antiperovskite Ca3GeN | r2SCAN, harmonic | lowest zone-center optical phonon frequency from r2SCAN (imaginary modes shown as negative): 118 cm^-1 | maximum Γ-point phonon frequency ω_max (r²SCAN, no non-analytic term correction): 351 cm^-1 | lowest phonon frequency at cell-doubling wave vectors from r2SCAN (negative values denote imaginary modes): 42 cm^-1 | largest imaginary phonon frequency (r2SCAN, given as negative, 0 if none): 0 cm^-1 | ω_max (r2SCAN): 424 cm^-1 | r2SCAN phonon frequency averaged over all modes: 198 cm^-1
TiVFeSb (F-43m) | r2SCAN meta-GGA | largest atomic magnetic moment: 2.68 μ_B | magnetization: 0.72 T | abs((N_↑ − N_↓)/(N_↑ + N_↓)) at EF: 6 % | energy of the lowest non-ferromagnetic order relative to the ferromagnetic state: 47 meV per magnetic atom
Hf3W3C5 (Cm), neutral W vacancy (site 2 of 2), 33-atom cell, from the pure elements | GGA-PBEsol | energy of formation: 3.52 eV
potassium (Im-3m), at 1 GPa | GGA-PBEsol | V/N: 58.8 A^3/atom [experiment: K (Im-3m) at ambient pressure: volume 71.77 Å³/atom (66 K, diffraction)]
Zr2SBr2 (R-3m) | r2SCAN+rVV10 | ρ_calc: 5.38 g cm⁻³ | cohesive energy: 5.18 eV/atom | density of states at the Fermi level: 0.30 per eV per atom
CsZn2AlS4 (Ima2) | r2SCAN+rVV10 | net magnetic moment μ: 0.00 μB per atom
rhombohedral double perovskite Ba2BiSbO6 | a calculation of effective masses (r2SCAN on HSE06's structure, without spin-orbit coupling) | splitting between the spin-up and spin-down valence band maxima: 0.00 eV
Li2CuSb (F-43m), +2% uniaxial strain along [111], other dimensions held | GGA-PBEsol | mean nearest-neighbor separation: 2.712 Å | minimum first-shell coordination distance d_min of Cu: 2.710 Å | longest Cu bond length in the first coordination shell: 2.773 Å